With r2SCAN+rVV10, we obtain for triclinic C14H16N2O6Zn in P-1 a CBM effective mass of 1.80 m_e.

Calculations on orthorhombic Ta-Nb-Mo compound TaNb3Mo4 in Pmmm with r2SCAN yield a nearest-neighbour Nb–Mo distance of 2.78 Å and a nearest-neighbour Ta–Mo distance of 2.79 Å.

Calculations on orthorhombic Ba-Cu-Zn compound Ba4CuZn3 in Pmm2 with r2SCAN yield a Ba 5d PDOS at EF (states/eV/Ba atom) of 1.40, a Cu 3d PDOS at EF (states/eV/Cu atom) of 0.10 and a Zn 3d PDOS at EF (states/eV/Zn atom) of 0.008.

With r2SCAN + spin-orbit coupling, we obtain for tetragonal Zn2SnGeAs4 in I-4 (remark: The undoped crystal's own electrons and holes change the coefficient by 10 μV/K or more up to 10¹⁸ per cm³ at 600 K and up to 10¹⁹ at 900 K, and the second set's often at heavier doping and lower temperature too. Those values, of which some even have their sign reversed, hang on the gap, and on giving electrons and holes the same relaxation time. r2SCAN usually makes a gap too narrow. HSE06 gives these bands a gap of 0.82 eV) an undoped thermopower at room temperature with ∇T along a of -506 μV/K, an undoped thermopower at 600 K with ∇T along a of -244 μV/K, an undoped thermopower at 900 K with ∇T along a of -170 μV/K, a Seebeck coefficient along c at zero doping and T = 300 K of -494 μV/K, a Seebeck coefficient along c at zero doping and T = 600 K of -235 μV/K and a Seebeck coefficient along c at zero doping and T = 900 K of -152 μV/K.

With r2SCAN, we obtain for a sheet of H2P2ZrO6 in P-3 (2 layers) an E_vac − E_VBM of 7.07 eV.

Calculations on trigonal BaSrCaMgSi2O8 in P3m1 with r2SCAN yield an in-plane (ab) electron effective mass of 0.41 m_e and an effective mass of electrons along the crystallographic c axis of 0.55 m_e.

Calculations on triclinic potassium silver osmium chloride (KAg2OsCl8) in P-1 with r2SCAN+rVV10 yield a hole mass 6° off [110] of 2.0 m_e, an effective mass of holes at 6° to the ab-plane normal of 3.7 m_e and a hole mass 9° off [1−10] of 42 m_e.

Calculations on strontium chloride (111)/barium nickelate (10-10) with r2SCAN+rVV10 yield an ideal work of separation (W_sep) of 0.216 J m⁻², a shortest interatomic distance across the interface of 3.29 Å and an interfacial dipole energy of 0.00884 eV.

With r2SCAN+rVV10, we obtain for the (11-20) surface plane of trigonal copper tin antimonide (CuSn2Sb3) in P3m1 a WF of 4.41 eV.

Calculations on vaterite-type ErBO3 in C2/c with r2SCAN yield a theoretical density of 7.10 g/cm3 and an energy above the lowest-energy combination of other phases of -62 meV/atom.

Calculations on BaGa3Mg in I4mm with r2SCAN yield an electronic density of states near the Fermi level (within about 0.2 eV) of 0.419 states/eV per atom.

With r2SCAN, we obtain for the (010) surface plane of orthorhombic BeSnAsP in I212121 (outermost layer As, subsurface half a plane of P and Be2Sn2, from the bulk band edges) a surface electron affinity of 4.10 eV.

When Fe3Ga (Fm-3m) is measured, the ordered moment is 2.5 μB (for Fe). With PBEsol, we obtain for D019 Fe3Ga an electronic density of states near the Fermi level (within about 0.4 eV) of 0.828 states/eV per atom, a degree of spin polarisation around EF of -1.27 % and a largest single-site spin moment (m_max) of 2.166 Bohr magnetons.

Calculations on interstitial O in LaY7O12 in C2/c with r2SCAN with HSE06 band edges yield an E(0/+1) - E_VBM of 0.80 eV, an E_CBM - E(0/+1) of 4.77 eV, an E(-2/0) - E_VBM of 1.87 eV and an E_CBM - E(-2/0) of 3.70 eV.

With r2SCAN + spin-orbit coupling, we obtain for orthorhombic Tl2USe2S2 in Immm an Eg (r2SCAN+SOC) of 0.06 eV.

Calculations on Ccce AuSn4(010) on P21/m TiS3(10-1) with r2SCAN+rVV10 (remark: this method failed a lab check: work of separation) yield an ideal work of separation (W_sep) of 0.46 J m⁻².